DFT results

According to r²SCAN, TiCu2 (Cmcm) (600 K) (remark: metallic, and in good metals electrons carry most of the heat; the lattice part leaves out scattering by electrons, so may be too high) has a lattice contribution to the thermal conductivity parallel to a of 4.2 W/m-K, a lattice thermal conductivity κ_l in the b direction of 4.1 W/m-K and a c-axis lattice thermal conductivity of 3.7 W/m-K.
According to r²SCAN, Zn2MoO4(TeO3) (P21) (300 K) has a phonon thermal conductivity of 1.4 W/m-K, a lattice thermal conductivity without isotope scattering of 1.4 W/m-K, a phonon thermal conductivity κ_ph in grains of size 100 nm of 1.2 W/m-K, a phonon thermal diffusivity of 0.64 mm²/s, a constant-volume volumetric heat capacity ρc_v of 2.25 MJ/(m³ K) and a heat-capacity-weighted mean anharmonic linewidth relative to frequency (%) of 4.2.
According to r²SCAN, AlB2-type yttrium diboride (P6/mmm) (600 K) (remark: metallic, and in good metals electrons carry most of the heat; by r2SCAN, their part is 50 W/(m K) at 300 K; the lattice part leaves out scattering by electrons, so may be too high) has a lattice contribution to the thermal conductivity parallel to a of 16 W/m-K, a lattice thermal conductivity κ_l in the b direction of 16 W/m-K and a c-axis lattice thermal conductivity of 24 W/m-K.
At the r²SCAN level, NaBaP3O9 (P212121) (at 300 K) shows a lattice contribution to the thermal conductivity parallel to a of 0.83 W/m-K, a lattice thermal conductivity κ_l in the b direction of 1.1 W/m-K and a c-axis lattice thermal conductivity of 0.99 W/m-K.
According to r²SCAN, ordered LiTa0.75Nb0.25O3 (R3) (300 K) has a lattice contribution to the thermal conductivity parallel to a of 4.3 W/m-K, a lattice thermal conductivity κ_l in the b direction of 4.3 W/m-K and a c-axis lattice thermal conductivity of 5.2 W/m-K.
According to r²SCAN, TaN (I41md) (at 600 K) has a lattice contribution to the thermal conductivity parallel to a of 220 W/m-K, a lattice thermal conductivity κ_l in the b direction of 220 W/m-K and a c-axis lattice thermal conductivity of 110 W/m-K.
According to r²SCAN, Ca5Si2N6 (C2/c) (at 300 K) has a lattice contribution to the thermal conductivity parallel to a of 2.8 W/m-K, a lattice thermal conductivity κ_l in the b direction of 2.0 W/m-K and a c-axis lattice thermal conductivity of 2.3 W/m-K.
According to r²SCAN, Gd3AlO6 (Cmc21) (300 K) has a phonon thermal conductivity of 4.8 W/m-K, a lattice thermal conductivity without isotope scattering of 4.8 W/m-K, a phonon thermal conductivity κ_ph in grains of size 100 nm of 3.0 W/m-K, a phonon thermal diffusivity of 2.0 mm²/s, a constant-volume volumetric heat capacity ρc_v of 2.37 MJ/(m³ K) and a heat-capacity-weighted mean anharmonic linewidth relative to frequency (%) of 2.0.
At the r²SCAN level, Gd3SbO7 (Cmcm) (300 K) shows a lattice contribution to the thermal conductivity parallel to a of 1.8 W/m-K, a lattice thermal conductivity κ_l in the b direction of 1.6 W/m-K and a c-axis lattice thermal conductivity of 2.7 W/m-K.
According to r2SCAN+rVV10, Sr5Bi3F (I4/mcm) (300 K) has a phonon thermal conductivity of 0.73 W/m-K, a lattice thermal conductivity without isotope scattering of 0.73 W/m-K, a phonon thermal conductivity κ_ph in grains of size 100 nm of 0.62 W/m-K, a phonon thermal diffusivity of 0.61 mm²/s, a constant-volume volumetric heat capacity ρc_v of 1.20 MJ/(m³ K) and a heat-capacity-weighted mean anharmonic linewidth relative to frequency (%) of 2.8.
According to r2SCAN+U, BaMo2(P2O7)2 (C2/c) (600 K) has a lattice contribution to the thermal conductivity parallel to a of 1.2 W/m-K, a lattice thermal conductivity κ_l in the b direction of 0.82 W/m-K and a c-axis lattice thermal conductivity of 1.2 W/m-K.
At the r2SCAN+rVV10 level, CaY2Te4 (Imma) (600 K) shows a lattice contribution to the thermal conductivity parallel to a of 2.0 W/m-K, a lattice thermal conductivity κ_l in the b direction of 1.4 W/m-K and a c-axis lattice thermal conductivity of 1.8 W/m-K.
According to r²SCAN, half-Heusler HfPdSn (F-43m) (at 600 K) has a phonon thermal conductivity of 7.4 W/m-K, a lattice thermal conductivity without isotope scattering of 7.6 W/m-K, a phonon thermal conductivity κ_ph in grains of size 100 nm of 4.9 W/m-K, a phonon thermal diffusivity of 3.8 mm²/s, a constant-volume volumetric heat capacity ρc_v of 1.95 MJ/(m³ K) and a heat-capacity-weighted mean anharmonic linewidth relative to frequency (%) of 1.3.
At the r2SCAN+rVV10 level, LiInSe2 (lithium indium diselenide) (Pna21) (300 K) shows a phonon thermal conductivity of 5.1 W/m-K, a lattice thermal conductivity without isotope scattering of 5.2 W/m-K, a phonon thermal conductivity κ_ph in grains of size 100 nm of 2.6 W/m-K, a phonon thermal diffusivity of 3.4 mm²/s, a constant-volume volumetric heat capacity ρc_v of 1.47 MJ/(m³ K) and a heat-capacity-weighted mean anharmonic linewidth relative to frequency (%) of 1.2. As measured, LiInSe2 (Pna21) has a thermal conductivity of 4.9 W/(m K) (295 K).
At the r²SCAN level, liberite (lithium beryllium silicate) (300 K) shows a lattice contribution to the thermal conductivity parallel to a of 28 W/m-K, a lattice thermal conductivity κ_l in the b direction of 26 W/m-K and a c-axis lattice thermal conductivity of 28 W/m-K.
At the r²SCAN level, CsNaTiO3 (Cmcm) (at 300 K) shows a lattice contribution to the thermal conductivity parallel to a of 3.9 W/m-K, a lattice thermal conductivity κ_l in the b direction of 2.1 W/m-K and a c-axis lattice thermal conductivity of 7.5 W/m-K.
According to r²SCAN, LiGe2N3 (Cmc21) (300 K) has a phonon thermal conductivity of 53 W/m-K, a lattice thermal conductivity without isotope scattering of 59 W/m-K, a phonon thermal conductivity κ_ph in grains of size 100 nm of 20 W/m-K, a phonon thermal diffusivity of 21 mm²/s, a constant-volume volumetric heat capacity ρc_v of 2.52 MJ/(m³ K) and a heat-capacity-weighted mean anharmonic linewidth relative to frequency (%) of 0.44.
At the r²SCAN level, MgRu2O6 (P-31m) (at 600 K) shows a lattice contribution to the thermal conductivity parallel to a of 2.8 W/m-K, a lattice thermal conductivity κ_l in the b direction of 2.8 W/m-K and a c-axis lattice thermal conductivity of 1.8 W/m-K.
At the r²SCAN level, ZnPtO3 (R-3) (300 K) shows a lattice contribution to the thermal conductivity parallel to a of 15 W/m-K, a lattice thermal conductivity κ_l in the b direction of 15 W/m-K and a c-axis lattice thermal conductivity of 8.0 W/m-K.
According to r²SCAN, Sr3V2H2O5 (Immm) (600 K) has a lattice contribution to the thermal conductivity parallel to a of 3.5 W/m-K, a lattice thermal conductivity κ_l in the b direction of 5.0 W/m-K and a c-axis lattice thermal conductivity of 3.1 W/m-K.
At the r²SCAN level, In3O3N (R-3m) (at 300 K) shows a phonon thermal conductivity of 20 W/m-K, a lattice thermal conductivity without isotope scattering of 20 W/m-K, a phonon thermal conductivity κ_ph in grains of size 100 nm of 7.5 W/m-K, a phonon thermal diffusivity of 8.1 mm²/s, a constant-volume volumetric heat capacity ρc_v of 2.42 MJ/(m³ K) and a heat-capacity-weighted mean anharmonic linewidth relative to frequency (%) of 1.5.
According to r²SCAN, KNaSi2O5 (P21/c) (600 K) has a lattice contribution to the thermal conductivity parallel to a of 2.3 W/m-K, a lattice thermal conductivity κ_l in the b direction of 1.1 W/m-K and a c-axis lattice thermal conductivity of 0.98 W/m-K.
According to r2SCAN+U, PtCr2O6 (Pnnm) (at 600 K) has a lattice contribution to the thermal conductivity parallel to a of 7.6 W/m-K, a lattice thermal conductivity κ_l in the b direction of 15 W/m-K and a c-axis lattice thermal conductivity of 13 W/m-K.
According to r2SCAN+U, Ni2NbBO6 (Pnma) (300 K) has a lattice contribution to the thermal conductivity parallel to a of 9.4 W/m-K, a lattice thermal conductivity κ_l in the b direction of 8.9 W/m-K and a c-axis lattice thermal conductivity of 10 W/m-K.
According to r²SCAN, Yb3P6O6N8 (P-3) (300 K) has a phonon thermal conductivity of 1.4 W/m-K, a lattice thermal conductivity without isotope scattering of 1.4 W/m-K, a phonon thermal conductivity κ_ph in grains of size 100 nm of 1.4 W/m-K, a phonon thermal diffusivity of 0.64 mm²/s, a constant-volume volumetric heat capacity ρc_v of 2.24 MJ/(m³ K) and a heat-capacity-weighted mean anharmonic linewidth relative to frequency (%) of 4.2.
At the r2SCAN+U level, perovskite yttrium manganite (600 K) shows a lattice contribution to the thermal conductivity parallel to a of 2.7 W/m-K, a lattice thermal conductivity κ_l in the b direction of 3.7 W/m-K and a c-axis lattice thermal conductivity of 3.2 W/m-K.
At the r2SCAN+rVV10 level, RbLuS2 (R-3m) (600 K) shows a phonon thermal conductivity of 2.3 W/m-K, a lattice thermal conductivity without isotope scattering of 2.3 W/m-K, a phonon thermal conductivity κ_ph in grains of size 100 nm of 1.9 W/m-K, a phonon thermal diffusivity of 1.4 mm²/s, a constant-volume volumetric heat capacity ρc_v of 1.59 MJ/(m³ K) and a heat-capacity-weighted mean anharmonic linewidth relative to frequency (%) of 3.3.
According to r2SCAN+rVV10, InAsS4 (I-4) (300 K) has a phonon thermal conductivity of 2.6 W/m-K, a lattice thermal conductivity without isotope scattering of 2.6 W/m-K, a phonon thermal conductivity κ_ph in grains of size 100 nm of 1.8 W/m-K, a phonon thermal diffusivity of 1.8 mm²/s, a constant-volume volumetric heat capacity ρc_v of 1.46 MJ/(m³ K) and a heat-capacity-weighted mean anharmonic linewidth relative to frequency (%) of 1.3.
At the r²SCAN level, Al2TeO6 (P42/mnm) (300 K) shows a lattice contribution to the thermal conductivity parallel to a of 31 W/m-K, a lattice thermal conductivity κ_l in the b direction of 31 W/m-K and a c-axis lattice thermal conductivity of 36 W/m-K.
At the r²SCAN level, β-Zr2N2S (300 K) shows a phonon thermal conductivity of 19 W/m-K, a lattice thermal conductivity without isotope scattering of 20 W/m-K, a phonon thermal conductivity κ_ph in grains of size 100 nm of 12 W/m-K, a phonon thermal diffusivity of 8.5 mm²/s, a constant-volume volumetric heat capacity ρc_v of 2.21 MJ/(m³ K) and a heat-capacity-weighted mean anharmonic linewidth relative to frequency (%) of 0.81.
According to r²SCAN, belovite-type NaSr3Gd(PO4)3F (300 K) has a phonon thermal conductivity of 1.4 W/m-K, a lattice thermal conductivity without isotope scattering of 1.4 W/m-K, a phonon thermal conductivity κ_ph in grains of size 100 nm of 1.2 W/m-K, a phonon thermal diffusivity of 0.62 mm²/s, a constant-volume volumetric heat capacity ρc_v of 2.21 MJ/(m³ K) and a heat-capacity-weighted mean anharmonic linewidth relative to frequency (%) of 3.5.
According to r²SCAN, A-type dysprosium oxide (600 K) has a phonon thermal conductivity of 2.9 W/m-K, a lattice thermal conductivity without isotope scattering of 2.9 W/m-K, a phonon thermal conductivity κ_ph in grains of size 100 nm of 2.5 W/m-K, a phonon thermal diffusivity of 1.0 mm²/s, a constant-volume volumetric heat capacity ρc_v of 2.91 MJ/(m³ K) and a heat-capacity-weighted mean anharmonic linewidth relative to frequency (%) of 6.7.